Simulation summary

Compound, Symmetry, Theory, Result, expt.
Fe3Rh2Ir3, Pmmm, r2SCAN+SOC, magnetic anisotropy constant 4.39 MJ/m³; magnetic anisotropy energy 0.98 meV per magnetic atom; magnetic anisotropy field 31 T; magnetic hardness parameter 6.51; bound on the energy product 26 kJ/m³; spin magnetisation 0.36 T, -
I6 Mn1 Pt1, P3̄1m, r2SCAN+SOC, magnetic anisotropy constant -0.32 MJ/m³; magnetic anisotropy energy -0.58 meV per magnetic atom, -
Cr2 Ga1 Mn3, P4/mmm, r2SCAN+SOC, magnetic anisotropy constant 0.10 MJ/m³; magnetic anisotropy energy 0.011 meV per magnetic atom; magnetic anisotropy field 0.40 T; magnetic hardness parameter 0.55; bound on the energy product 86 kJ/m³; spin magnetisation 0.66 T, -
Cr1 Ni1 P1, P6̄2m, r2SCAN+SOC, magnetic anisotropy constant -0.25 MJ/m³; magnetic anisotropy energy -0.055 meV per magnetic atom; spin magnetisation 0.99 T, "Cr1 Ni1 P1 (Pnma): net moment = 0.272 μB/atom (with 9.7% by weight of a second Cr1 Ni1 P1 phase, at 4.2 K, from an Arrott plot of magnetisation, on a polycrystal)"